orthorhombic ZnSiO₃ (space group Imm2), -3% uniaxial deformation along [010], cell otherwise fixed by rigid-ion Morse (force field) -> E_strain 8.228 meV/atom, uniaxial stress (+ tensile, − compressive) -10.04 GPa
orthorhombic CuBS₂ (space group Pna2₁) by r²SCANh -> magnetization M 0.00 Bohr magnetons per atom
rhombohedral AuLuO₂ (space group R-3m) by an optimally tuned hybrid (PBE-based, with a spin-orbit correction) -> computed difference between the minimum direct gap and the fundamental gap with the optimally tuned hybrid functional 0.00 eV
tetragonal InYSe (space group P4/nmm) by r²SCAN+rVV10 -> magnetization M 0.00 Bohr magnetons per atom
hexagonal AlSrSi (space group P-6m2) by r²SCAN -> e-ph resistivity at 300 K (I ∥ ab) 43.20 micro-ohm cm, ρc (phonon-limited, 300 K) 116.8 micro-ohm cm, total EPC strength λ 0.805, electron mean free path (EMFP) at 300 K 3.840 nm
tetragonal GaNaSe₂ (space group I-42d) by r²SCAN -> mass per unit volume 3.94 g cm⁻³, cohesive energy 3.26 eV/atom
AlB2-type ZrB2 (space group P6/mmm), at 2.5 GPa by PBEsol+SOC -> electronic DOS in a window of about ±0.2 eV centered on the Fermi energy 0.097 states/eV per atom
tetragonal ordered Cd₀.₅Hg₀.₅Te (space group P-4m2) by PET-OMAD-S (machine-learned potential) -> bulk modulus B 39 GPa
trigonal Ti₂C (space group R-3m) by PBEsol -> electronic DOS in a window of about ±0.2 eV centered on the Fermi energy 0.600 states/eV per atom, average vF 2.989 10⁵ m/s, direction-averaged Drude plasma frequency 3.682 eV, Drude ħω_p (ab-plane component) 4.008 eV, ħω_p,c 2.922 eV, orientationally averaged ρλ figure of merit 12.33 10⁻¹⁶ Ω m²
BaAlGeH (space group P3m1), +2% biaxial strain in the (0001) plane by PBEsol -> computed band gap Eg 0.57 eV
OsSe2 (space group P42/mnm) by TPSS -> electronic DOS in a window of about ±0.2 eV centered on the Fermi energy 0.352 states/eV per atom
tetragonal TiPbO₃ (space group P4mm), +2.25% biaxial strain parallel to (001) by PBE (remark: doubtful: it relaxed to a cell whose proportions differ from the given one's by over 8%) -> computed band gap Eg 1.94 eV
IrAgCu2 (space group I-4m2) by PBEsol -> frequency of the lowest Γ-point optical mode (negative values denote imaginary frequencies) 130.1 cm^-1, e-ph resistivity at 300 K (I ∥ ab) 24.92 micro-ohm cm, ρc (phonon-limited, 300 K) 37.87 micro-ohm cm, total EPC strength λ 0.249, electron mean free path (EMFP) at 300 K 8.243 nm
orthorhombic BiMgNa (space group Pnma) by HSE06+D3 -> computed smallest valence-to-conduction band separation at the same k-point 0.83 eV, mass per unit volume 5.51 g cm⁻³
Ag2S (space group Cmcm), (100) surface, 6.9 Å film by PBE -> surface electron affinity (EA) 3.87 eV [expt.: Ag2S (P21/c): surface electron affinity 3.66 eV]
Bi3ScO3F6 (space group R-3) by r²SCAN -> computed band gap Eg 3.70 eV
tetragonal Ni₂PuGe₂ (space group I4/mmm) by r²SCAN -> magnetization M 0.00 Bohr magnetons per atom
rhombohedral GaZn₂SbO₆ (space group R3) by r²SCAN -> formation energy from the elements -1.73 eV/atom
monoclinic NiRuO₄H (space group Pm) by r²SCAN+U -> largest atomic magnetic moment 1.61 Bohr magnetons, μ_0M_s 0.00 T
CaPdAu2 (space group P4/mmm) by r²SCAN -> mass per unit volume 12.17 g cm⁻³, energy above the convex hull of competing phases 43 meV/atom, cohesive energy 3.87 eV/atom, density of states at the Fermi energy 0.23 per eV per atom
Cd(OH)Br (space group R3m) by G0W0 with the Wannier-Mott model (from r²SCAN) -> lowest direct excitonic transition energy from G₀W₀ and the Bethe–Salpeter equation 3.64 eV
orthorhombic ordered K₀.₆Na₀.₄I (space group Immm) by r²SCAN+rVV10 -> mass per unit volume 3.40 g cm⁻³, energy above the convex hull of competing phases 13 meV/atom, cohesive energy 2.82 eV/atom
monoclinic ordered Na₀.₅Li₀.₅Sb₂ (space group C2/m) by HSE06 -> magnetization M 0.00 Bohr magnetons per atom
tetragonal MoTiNb (space group I4mm) by PBEsol (remark: doubtful: the cell is unstable against strain in DFT) -> elastic stiffness c11 269.6 GPa, elastic stiffness c12 122.8 GPa, elastic stiffness c13 128.0 GPa, elastic stiffness c33 254.9 GPa, elastic stiffness c44 -35.58 GPa
trigonal Ga₂Mg₂Se₅ (space group P-3m1) by GW (G0W0 from r²SCAN) -> computed band gap Eg 1.98 eV
Heusler ScPd2In (space group Fm-3m) by LDA -> electronic DOS in a window of about ±0.2 eV centered on the Fermi energy 0.483 states/eV per atom, average vF 6.430 10⁵ m/s
orthorhombic SnBa (space group Cmcm) by PBE -> mass per unit volume 5.28 g cm⁻³, energy above the convex hull of competing phases -53 meV/atom, cohesive energy 3.24 eV/atom, density of states at the Fermi energy 0.35 per eV per atom
tsumgallite (GaO₂H) by r²SCAN+rVV10 -> formation energy from the elements -1.78 eV/atom [expt.: formation enthalpy -705.1 kJ/mol (powder, from solubility measurements and heat-capacity entropy)]
triclinic AlBeLiF₆ (space group P1) by r²SCAN -> magnetization M 0.00 Bohr magnetons per atom
orthorhombic MoVN₂ (space group Pmm2) by PET-OMat-S (machine-learned potential) -> formation energy from the elements -0.85 eV/atom
rhombohedral PH₃ (space group R3m) by r²SCAN+D4 -> mass per unit volume 0.89 g cm⁻³, energy above the convex hull of competing phases 15 meV/atom [expt.: PH3 (phase not stated): density 0.896 g/cm³ (103 K)]
monoclinic Sn₃SrS₄ (space group Cm), Hᵢ defect by r²SCAN+rVV10, against HSE06's band edges -> donor level below the CBM 0.79 eV, Hi acceptor level above the VBM 0.92 eV, depth ΔE of the deepest defect level from the closer of Ec and Ev 0.79 eV